Simulation summary

| crystal | symmetry | case | method | computed E$_g$ [eV] | measured |
|---|---|---|---|---|---|
| trigonal HfSiC$_2$ | P3m1, #156 | +1.6% biaxial strain in the (0001) plane | HSE06@PBE | 2.28 | - |
| rhombohedral FeAlF$_6$ | R$\bar{3}$, #148 | - | HSE | 5.63 | - |
| trigonal MgZn$_5$STe$_5$ | P3m1, #156 | - | HSEsol | 1.44 | - |
| rhombohedral BaHSBr | R3m, #160 | - | HSE | 5.08 | - |
| zinc-blende cadmium sulfide | - | +3% biaxial strain in the (001) plane | GGA-PBE | 0.87 | unstrained CdS (zincblende, F-43m): band gap 2.4 eV (300 K, direct) |
| triclinic BeHF | P$\bar{1}$, #2 | - | r²SCAN | 6.64 | - |
| CsSnI3 | Cmmm | - | r²SCAN | 1.27 | - |
| ZnSe | F-43m | on the lattice of ZnS | HSE06@PBE | 3.15 | unstrained ZnSe (wurtzite, P63mc): band gap 2.8 eV |
| zinc-blende ZnS | - | +1.5% biaxial strain in the (001) plane | HSE06@PBE | 3.26 | unstrained ZnS (zinc blende, F-43m): band gap 3.68 eV (direct, bulk) |
| orthorhombic K$_2$GeBr$_2$Cl$_2$ | Pbam, #55 | - | HSE | 3.42 | - |
| L10 NiPd | - | 1 + 1 superlattice | GGA-PBEsol | 0.00 | - |
| HfZr3O8 | P-4m2 | +0.75% biaxial strain in the (100) plane | GW (G₀W₀@PBEsol) | 5.76 | - |
| trigonal ordered K$_{0.75}$Na$_{0.25}$SrBi | P$\bar{3}$m1, #164 | - | r²SCAN | 0.08 | - |
| orthorhombic dicalcium silicide | Pnma, #62 | - | HSE | 0.71 | band gap 0.9 eV (298 K, from conductivity slope or optical absorption edge, not stated which) |
| tetragonal LaY$_2$In | P4/mmm, #123 | - | r²SCAN | 0.00 | - |
| B1 lead selenide | - | at 6 GPa | B3PW91 | 0.33 | PbSe (Fm-3m) at ambient pressure: band gap 0.27 eV (powder, diffuse reflectance) |
| alpha-GeTe | R3m | +2% biaxial strain in the (0001) plane | B3LYP | 1.43 | unstrained GeTe (distorted rock salt, R3m): band gap 0.6 eV |
| orthorhombic BeSb$_2$ | C222$_1$, #20 | - | DD-r²SCANH with spin-orbit coupling | 0.86 | - |
| monoclinic Na$_3$(BF$_4$)F$_2$ | P2$_1$/m, #11 | - | HSE | 8.20 | - |
| merwinite (tricalcium magnesium disilicate) | - | - | DD-r²SCANH | 8.70 | - |
| wurtzite zinc oxide | P6$_3$mc, #186 | at 12 GPa | r²SCAN | 1.33 | ZnO (P63mc) at ambient pressure: band gap 3.37 eV (300 K) |
| orthorhombic copper zinc silicon sulfide | Pmn2$_1$, #31 | - | GGA-PBEsol | 1.36 | band gap 3.25 eV (orthorhombic, wurtzite-derived) |
| B3 aluminum phosphide | - | +0.75% shear strain between [001] and [110] | GW (G₀W₀@PBE) | 2.28 | unstrained AlP (F-43m): band gap 2.5 eV (0 K) |
| cubic potassium tantalate | - | - | HSE06@PBE | 3.91 | band gap 3.4 eV |
| LiLuTeSe | R3m | - | HSE | 1.81 | - |
| cubic potassium magnesium hydride | Pm$\bar{3}$m, #221 | - | HSE06@PBE | 3.63 | - |
| Na2Ba2Po2O | I4/mmm | - | G0W0 with spin-orbit coupling | 2.38 | - |
| Ca3AlSb3 | Pnma | - | r²SCAN+rVV10 | 0.73 | - |
| V2Sn2S7Se | P3m1 | -2% uniaxial strain along [11-20] | PBE+D3(BJ) | 0.00 | - |
| monoclinic LiScTiO$_4$ | C2, #5 | - | r²SCANh | 3.90 | - |
| wurtzite magnesium oxide | - | on the lattice of ZnO | LDA | 3.55 | unstrained MgO (magnesia, Fm-3m): band gap 7.8 eV |
| trigonal LaGeAsO$_6$ | P312, #149 | - | r²SCAN | 4.65 | - |